Calculated properties

r2SCAN meta-GGA gives tetragonal Sr₂TiTaO₆ (space group I4/m) an average volume per atom of 12.5 Å3/atom. r2SCAN meta-GGA gives fcc Ir (space group Fm-3m) (at 2.5 GPa) a density of states N(E) averaged over approximately EF ± 0.2 eV of 0.868 states/eV per atom, a Fermi velocity averaged over the Fermi surface of 8.248 10⁵ m/s, a free-carrier plasma energy averaged over all directions of 10.85 eV and a directionally averaged resistivity–mean free path product of 3.723 10⁻¹⁶ Ω m². In the lab, Ir (Fm-3m) shows a product of resistivity and mean free path of 3.8 10⁻¹⁶ Ω m² (film, 295 K, by Fuchs' model, Fuchs-Sondheimer fit of resistivity against thickness). vdW-DF2 predicts that monoclinic ZrTi₅C₂N₂ (space group C2) has an average volume per atom of 13.0 Å3/atom. r2SCAN meta-GGA predicts that K3Y3Sb4 (space group I-43d) has a mass per unit volume of 3.90 g/cm³, an energy relative to the most stable decomposition products of 446 meV/atom and a cohesive energy of 3.13 eV per atom. r2SCAN meta-GGA predicts that tetragonal BiAlO₃ (space group P4mm) has an E_f of -2.26 eV per atom. r2SCAN meta-GGA gives orthorhombic Mn₃O₄ (space group Pbam) an average volume per atom of 10.0 Å3/atom. When Mn3O4 (I41/amd) is measured, the volume is 11.22 Å³/atom (diffraction). r²SCAN+rVV10 predicts that monoclinic Sr₃Ga₂O₅(OH)₂ (space group C2/m) (spin polarisation off) has an average volume per atom of 11.7 Å3/atom. revPBE+D3(BJ)-ATM gives trigonal ScInN₂ (space group P3m1) (biaxial ε∥ = -3%, (0001) plane) an εs of 12.2. r2SCAN meta-GGA gives rhombohedral Pd₂Sn₃Sb (space group R3m) a compression modulus of 90 GPa. GW (G0W0 from LDA) gives NaCl-type BaSe (biaxial ε∥ = -0.75%, (001) plane) a computed direct band gap of 3.074 eV. As measured, unstrained BaSe (NaCl type, Fm-3m) has a smallest direct gap of 3.66 eV (single crystal, 2 K, direct gap at X point). r²SCAN+D4, averaged at 300 K gives RhOCl (space group Pmmn) a ⟨mh*⟩ of 0.39 m_0. r2SCAN meta-GGA predicts that tetragonal Ti₂Sb (space group I4/mmm) has an average volume per atom of 18.9 Å3/atom. r2SCAN meta-GGA gives cubic LiTaCo₂H₆ (space group Fm3̄m) a mass per unit volume of 7.76 g/cm³, a cohesive energy of 3.33 eV per atom and an electronic density of states at the Fermi level N(EF) of 0.35 per eV per atom. r2SCAN meta-GGA gives cubic NaLi₂Au (space group Fm3̄m) an average volume per atom of 17.8 Å3/atom. r²SCAN+U predicts that Ca2VO4 (space group P-1) has a mass per unit volume of 3.86 g/cm³ and an energy relative to the most stable decomposition products of 13 meV/atom. r2SCAN meta-GGA gives cubic Cs₂NaAgCl₆ (space group Fm3̄m) a mass per unit volume of 3.49 g/cm³, an energy relative to the most stable decomposition products of 49 meV/atom and a cohesive energy of 2.83 eV per atom. r2SCAN meta-GGA gives tetragonal SmScSb (space group I4/mmm) a mass per unit volume of 6.43 g/cm³, an energy relative to the most stable decomposition products of 13 meV/atom and an electronic density of states at the Fermi level N(EF) of 0.94 per eV per atom. GW (G0W0 from PBE) gives cubic Li₂S (biaxial ε∥ = -1.5%, (110) plane) a computed direct band gap of 6.167 eV. DFT (PBEsol) gives AlN a unit-cell parameter a of 3.121 Å, a unit cell dimension c of 4.996 Å, a mass per unit volume of 3.231 g/cm³, an average nearest-neighbor distance ⟨dNN⟩ of 1.896 Å, a minimum first-shell distance around N of 1.896 Å and a maximum first-shell bond length around nitrogen of 1.908 Å. When AlN (P63mc) is measured, a = 3.112 Å (wurtzite, 300 K) and the density is 3.26 g/cm³ (point group 6mm). r²SCAN+rVV10 predicts that hexagonal RbBaScH₆ (space group P6̄) has a mass per unit volume of 3.66 g/cm³, an energy relative to the most stable decomposition products of 49 meV/atom and a cohesive energy of 2.88 eV per atom. r2SCAN meta-GGA gives monoclinic Li₄Ca₂MgSi₂N₆ (space group C2/m) an E_f of -1.14 eV per atom. r2SCAN meta-GGA predicts that tetragonal Ba₂Ag₃Ge₅ (space group P4₂/mcm) has an E_f of -0.34 eV per atom. PBEsol predicts that Si: the Si(001) surface with 2 F and 1 Si added, structure ca9579 has an E − E_start of -3.19 eV. DFT-LDA predicts that cubic TiWMoAl (space group F4̄3m) has an average volume per atom of 14.9 Å3/atom.